compound  symmetry  system  method  remark  result  measured
AlHf2Tc  P4/mmm, No. 123  -  DFT (r2SCAN)  -  density 11.18 g/cm³; energy above competing phases -7 meV/atom; cohesive energy 6.23 eV/atom; states at Fermi level 0.24 per eV per atom  -
Au6Ga2In  C2/c, No. 15  -  DFT (r2SCAN)  -  electrons per atom (filled shells, Au 5d) 9.7; band centre from the Fermi level (filled shells, Au 5d) -4.74 eV; electrons per atom (filled shells, In 5s) 1.3; band centre from the Fermi level (filled shells, In 5s) -5.67 eV; electrons per atom (filled shells, In 5p) 2.1; band centre from the Fermi level (filled shells, In 5p) -4.06 eV  -
HgNpS5Sr2  Cmc21, No. 36  -  r2SCAN+rVV10  -  sizes of spin moments (with spin-orbit coupling, Np) 2.76 μB; net spin moment (with spin-orbit coupling) 2.87 μB per formula unit  -
tribarium silicate (Ba3SiO5)  I4/mcm, No. 140  -  DFT (r2SCAN)  -  volume 16.7 Å³/atom  volume 16.62 Å³/atom (diffraction)
Na4ZnPd3O8  C2/m  -  DFT (r2SCAN)  -  electrons per atom (filled shells, Zn 3d) 9.9; band centre from the valence band top (filled shells, Zn 3d) -5.74 eV; electrons per atom (filled shells, Pd 4d) 8.1; band centre from the valence band top (filled shells, Pd 4d) -3.68 eV; electrons per atom (filled shells, O 2p) 5.0; band centre from the valence band top (filled shells, O 2p) -3.71 eV  -
C15H10MnO7  C2/c, No. 15  -  hybrid DFT (HSE06)  -  theoretical band gap 2.59 eV  -
CrMn5O8  C2/m, No. 12  -  r2SCAN+U and HSE06  -  static dielectric constant 10.7  -
neodymium oxytungstate (Nd2WO6)  C2/c, No. 15  -  r2SCAN shifted to the HSE06 gap  4f levels left out  onset of direct absorption at 1 per μm 4.64 eV; theoretical onset above band gap 0.50 eV; onset of direct absorption at 10 per μm 5.13 eV; direct absorption at 589 nm 0.00 per μm; efficiency of an ideal solar cell 0.5 μm thick by direct absorption 0.0 %  -
B8CuO16Tb2  P21/c, No. 14  -  r2SCAN+U  4f levels left out  energy above hull 23 meV/atom; density 4.52 g/cm³; net moment without 4f moments 1 μB per formula unit  -
La3NS3  Pnma, No. 62  (100) facet, outermost layer LaS, subsurface S, from the bulk band edges  hybrid DFT (HSE06)  -  surface ionization energy 5.20 eV  -
Na2NpO6Pb  P21/c, No. 14  237Np Mössbauer spectrum  DFT (r2SCAN)  -  isomer shift against NpAl2 (Np) -62 mm/s  -
a-Ge11Si10As17Se62  -  -  r2SCAN+rVV10  a learned potential made the glass  density 3.92 g/cm³  -